Simulation summary

crystal & space group & case & method & remark & result & expt. \\
\hline
CuBiSCl$_{2}$ & Cmcm & - & GGA-PBE & - & volume 22.7 Å³/atom & volume 21.81 Å³/atom (diffraction) \\
GdInSe2 & R-3m & - & r2SCAN+rVV10 & - & density 6.25 g/cm³; energy above competing phases 53 meV/atom; cohesive energy 4.55 eV/atom & - \\
ordered Mg$_{0.5}$Hg$_{0.5}$S & P-4m2 & (001) in-plane biaxial strain of +2% & GGA-PBEsol & - & longitudinal speed of sound in a polycrystal 3.932 km/s; transverse speed of sound in a polycrystal 1.831 km/s; elastic Debye temperature 212.7 K & - \\
GaTlSeTe & R3m & atomically thin sheet, 4-layer & PBE+D3 & doubtful: it includes the strain energy of another functional's geometry & cleavage energy 0.32 J/m2 & - \\
Ho2NiSn6 & Cmmm & - & r2SCAN meta-GGA & - & density 8.49 g/cm³; energy above competing phases -16 meV/atom; states at Fermi level 0.30 per eV per atom & - \\
Cu$_{2}$YLaO$_{4}$ & P2/m & - & PBEsol+U & doubtful & hole mass (harmonic mean over directions) 1.266 m_e & - \\
HgLi$_{2}$Br$_{4}$ & Pc & - & GGA-PBEsol & - & density 4.45 g/cm³ & - \\
CrSO$_{4}$ & C2/c & - & GGA-PBE & - & formation energy -1.35 eV/atom & - \\
ZnSrSiSe$_{4}$ & Ama2 & - & HSE06 hybrid DFT & - & calculated band gap 3.15 eV & ZnSrSiSe4 (orthorhombic): band gap 1.93 eV \\
NaI & Fm-3m & - & r2SCAN+D4 & - & calculated band gap 4.53 eV & band gap 5.9 eV (rock salt, mostly low-temperature values) \\
InYBa$_{2}$Se$_{5}$ & Cmc2$_{1}$ & - & r2SCAN meta-GGA & - & density 5.30 g/cm³; energy above competing phases -4 meV/atom; cohesive energy 4.51 eV/atom & - \\
triclinic WCuO$_{4}$ & - & - & r2SCAN+rVV10 & - & density 7.90 g/cm³; energy above competing phases -10 meV/atom; cohesive energy 5.82 eV/atom & density 7.5 g/cm³ (298 K) \\
La4Ge4Br & I-4m2 & - & r2SCAN+rVV10 & - & formation energy -1.11 eV/atom & - \\
VMn$_{2}$K$_{2}$S$_{4}$ & Ibam & - & r2SCAN+rVV10 & - & largest atomic moment 3.75 μB; magnetisation 0.00 T & - \\
HfSe$_{3}$ & P2$_{1}$/m & - & derived from a calculation of effective masses (r2SCAN on HSE06+D3's structure, without spin-orbit coupling) & - & electron mass in the lightest direction within the layers in r2SCAN 0.12 mₑ; ratio of the heaviest to the lightest electron mass within the layers in r2SCAN 57.2 & - \\
aluminum-doped 4H-SiC with a doping concentration of 10^17.2 cm⁻³, annealed at 1200 °C after growth at 1400 °C, an anion share of 1 and a hydrogen pressure of 10^−1 bar & - & - & VASP (PBEsol with hybrid band edges) & hydrogen from H2 or its compound with the anion, whichever gives it the lower chemical potential; in holes, at the solubility limit & log10 of the doping limit per cm³ 16.64 & - \\
CdTi2O5 & Cmcm & - & r2SCAN+rVV10 & - & largest Brillouin figure n⁷p²/ρv 76.2 10⁻⁹ m² s/kg; change of the mean refractive index with pressure -0.42 10⁻³ per GPa; largest stress-optic coefficient 7.2 per TPa; largest acousto-optic figure of merit for longitudinal sound 0.66 10⁻¹⁵ s³/kg & - \\
NaHoIn₆ & P4/mmm & - & a learned potential, quasi-harmonic to first order, on a structure that the potential relaxed and DFT didn't & - & mean linear thermal expansion at 300 K by a learned potential 25.8 10⁻⁶/K; mean Grüneisen parameter at 300 K by a learned potential 2.18; thermal pressure coefficient at 300 K by a learned potential 3.67 MPa/K; thermal expansion along a at 300 K by a learned potential 26.2 10⁻⁶/K; thermal expansion along b at 300 K by a learned potential 26.2 10⁻⁶/K; thermal expansion along c at 300 K by a learned potential 25.2 10⁻⁶/K & - \\
CoNb2O6 & C2/m & - & GGA-PBE & - & calculated band gap 0.43 eV & - \\
Cu$_{2}$Ni$_{3}$Ce & P6/mmm & - & r2SCAN meta-GGA & - & density 8.73 g/cm³; cohesive energy 4.50 eV/atom; states at Fermi level 1.09 per eV per atom & - \\
Mg5O3(TeO3)2 & P1 & - & r2SCAN+rVV10 & - & density 4.13 g/cm³; cohesive energy 4.73 eV/atom & - \\
NbLuO$_{4}$ & P-4m2 & - & SevenNet-l3i5 (machine-learned potential) & - & lowest optical phonon at the zone centre (negative if imaginary) -188.6 cm⁻¹ & - \\
AgCs$_{2}$SbI$_{6}$ double perovskite & - & - & r2SCAN+rVV10 & - & formation energy -0.95 eV/atom & - \\
PtSnS$_{4}$ & P2/m & atomically thin sheet, 1 ML & rev-vdW-DF2 & - & cleavage energy 0.38 J/m2 & - \\
BeBaSiO$_{4}$ & Cm & - & r2SCAN meta-GGA & - & density 4.14 g/cm³; energy above competing phases 8 meV/atom; cohesive energy 6.31 eV/atom & - \\
In$_{2}$NaRbTe$_{4}$ & I422 & - & r2SCAN+rVV10 & - & density 5.22 g/cm³; energy above competing phases 16 meV/atom; cohesive energy 2.94 eV/atom & - \\
ilmenite-type PbCaO$_{3}$ & - & - & GGA-PBE & - & density 6.55 g/cm³; energy above competing phases -19 meV/atom; cohesive energy 4.60 eV/atom & - \\
EuAsCl & Pnma & - & GGA-PBE & - & formation energy -1.58 eV/atom & - \\
HfNa$_{2}$Se$_{3}$ & R-3 & gap: G0W0 & the Bethe-Salpeter equation (on r2SCAN's bands) & - & binding energy of the lowest singlet exciton by the Bethe-Salpeter equation 0.357 eV; separation of the lowest singlet from the first that isn't dark 0.000 meV & - \\
Pb$_{3}$O$_{4}$ & C2/m & - & HSE06 hybrid DFT & - & calculated least direct gap 2.21 eV & - \\
Sc$_{3}$Ca$_{2}$Ge$_{2}$Si$_{2}$ & P2$_{1}$/c & - & GGA-PBE & - & density 3.56 g/cm³; energy above competing phases 29 meV/atom; cohesive energy 4.38 eV/atom; states at Fermi level 0.58 per eV per atom & - \\
CaF2 & Fm-3m & - & GGA-PBEsol & - & bulk modulus 87 GPa & bulk modulus 84.5 GPa (fluorite, 298 K, adiabatic, from single-crystal elastic constants, pulse ultrasonic) \\